1. B19 MoIr in Pmma, no. 51: r2SCAN atomic volume 15 Å^3/atom [measured: volume 14.64 Å³/atom (diffraction)]
2. YCo4B in P6/mmm, no. 191: r2SCAN atomic volume 12 Å^3/atom [measured: volume 12.54 Å³/atom (diffraction)]
3. Hf5NiSn3 in P6_3/mcm, no. 193: r2SCAN atomic volume 20 Å^3/atom
4. 4H-BaRuO3, under biaxial strain of +3% in the (0001) plane: PBEsol atomic volume 14 Å^3/atom [measured: unstrained BaRuO3 (R-3m): volume 13.78 Å³/atom (diffraction)]
5. Cd3SbTeSe3I in P63mc: r2SCAN+D4 atomic volume 32 Å^3/atom
6. AlCu in P6_3/mmc, no. 194: PBE atomic volume 14 Å^3/atom [measured: AlCu (C2/m): volume 14.03 Å³/atom (diffraction)]
7. SrGa in Pm-3m, no. 221: LDA atomic volume 27 Å^3/atom
8. rock-salt MnO in Fm-3m, no. 225: PBE (remark: not the ground state) atomic volume 11 Å^3/atom [measured: volume 11.02 Å³/atom (diffraction)]
9. BeTe in F-43m, at 2 GPa: GFN1-xTB (tight binding) atomic volume 21 Å^3/atom
10. Sc2AlB2 in P6_3/mmc, no. 194: r2SCAN+rVV10 atomic volume 14 Å^3/atom
11. ZrTi3Hg5 in I4mm, no. 107: r2SCAN+rVV10 atomic volume 19 Å^3/atom
12. VMoCl6 in F222: r2SCAN+U+rVV10 atomic volume 24 Å^3/atom
13. L21 MgNi2Sb: LDA atomic volume 14 Å^3/atom [measured: volume 13.84 Å³/atom (diffraction)]
14. NbI3Br in P2_1/c, no. 14: r2SCAN+rVV10 atomic volume 34 Å^3/atom
15. Pt2TiO6 in P4_2/mnm, no. 136, nonmagnetic calculation: r2SCAN+U atomic volume 11 Å^3/atom
16. NaLiAl2Te4 in I-4, no. 82: r2SCAN atomic volume 32 Å^3/atom